Simulation summary

* ZnMnTe<sub>2</sub> (No. 115): r²SCAN density 5.21 g/cm³, cohesive energy 2.88 eV/atom
* ZrRu2Zn (Fm-3m): r²SCAN density 9.75 g/cm³, energy above competing phases 102 meV/atom, cohesive energy 5.25 eV/atom, states at Fermi level 1.27 per eV per atom
* TiNb2Al (P4/mmm): GGA-PBEsol lowest optical phonon at the zone centre (negative if imaginary) 148.5 cm⁻¹
* rutile germanium dioxide (101) surface, 9.7 Å slab: GGA-PBEsol surface electron affinity 5.57 eV
* KNbO<sub>3</sub> (potassium niobate) (No. 221), +1.2% axial strain in the [111] direction: r²SCAN calculated smallest direct gap 2.574 eV
* Ba<sub>3</sub>MnRu<sub>2</sub>O<sub>9</sub> (No. 164): r2SCAN+U volume 13.3 Å³/atom
* Sr<sub>2</sub>PI (No. 166): BLYP+D3(BJ) formation energy -1.93 eV/atom
* sinoite (disilicon dinitride oxide): mBJ mean electron effective mass 0.48 m_e
* zinc-blende CdSe (F-43m), +0.8% biaxial strain in the (001) plane: GGA-PBEsol density 5.604 g/cm³, mean distance to the nearest neighbour 2.641 Å, shortest distance from Se to its first shell of neighbours 2.641 Å, longest distance from Se to its first shell of neighbours 2.641 Å, strain normal to the (001) plane -1.175 %; vs measured: unstrained CdSe (zinc blende, F-43m): density = 5.66 g/cm³
* GaBAs<sub>2</sub> (No. 160): GGA-PBEsol bulk modulus 93 GPa
* half-Heusler TiRhSb: HSE calculated least direct gap 2.38 eV
* ZnAl2SiP4 (Pmn21): HSE06 with spin-orbit coupling calculated band gap 2.21 eV
* Ba<sub>2</sub>ThC<sub>6</sub> (No. 15), compare: mixture: PBEsol against the same mixture energy in PBEsol above the mixture of its competing phases 180 meV per atom
* Cd<sub>2</sub>SnSe<sub>4</sub> (No. 74): r2SCAN+rVV10 formation energy -0.55 eV/atom
* NaNbN<sub>2</sub> (No. 166): r²SCAN density 5.032 g/cm³, mean distance to the nearest neighbour 2.204 Å, lattice constant a 3.125 Å, lattice constant c 16.85 Å, mean distance from the Nb site to its 6 nearest neighbours 2.109 Å; vs measured: a = 3.144, c = 16.942 Å (single crystal, single-crystal diffraction)
* BiSiO<sub>2</sub>N (No. 99): HSE calculated band gap 1.68 eV
* Sc<sub>2</sub>Au<sub>2</sub>Sn (No. 127): r²SCAN net magnetic moment 0.00 μB/atom
* FeTcF7 (Cm): r2SCAN+U largest atomic moment 3.88 μB, magnetisation 0.18 T, lead of parallel spins over the best other order -25 meV per magnetic atom
* TiWN (No. 129): PET-MAD-S 1.6 (machine-learned potential) volume 12.0 Å³/atom
* VFeSb (F-43m): r²SCAN density 7.56 g/cm³, cohesive energy 4.09 eV/atom, states at Fermi level 0.22 per eV per atom
* CsFeSnS<sub>3</sub> (No. 69): r2SCAN+rVV10 density 4.13 g/cm³
* CuAl<sub>3</sub>P<sub>2</sub>Se<sub>2</sub> (No. 115): r2SCAN+rVV10 volume 20.9 Å³/atom
* Si: silicon with 1 As and 1 B added, and 3 Si removed, structure 573b63: PBEsol energy from the start -0.15 eV
* rock salt lutetium monosulfide: GGA-PBEsol phonon-limited resistivity at 300 K along the best direction 19.58 μΩ cm, ratio of the highest to the lowest resistivity by direction 1.00, phonon-limited resistivity at 77 K by Ziman's formula 3.91 μΩ cm, rise of the phonon-limited resistivity with temperature at 300 K 0.35 % per K, Drude lifetime of the electrons at 300 K 4.5 fs, plasma energy in PBEsol 7.43 eV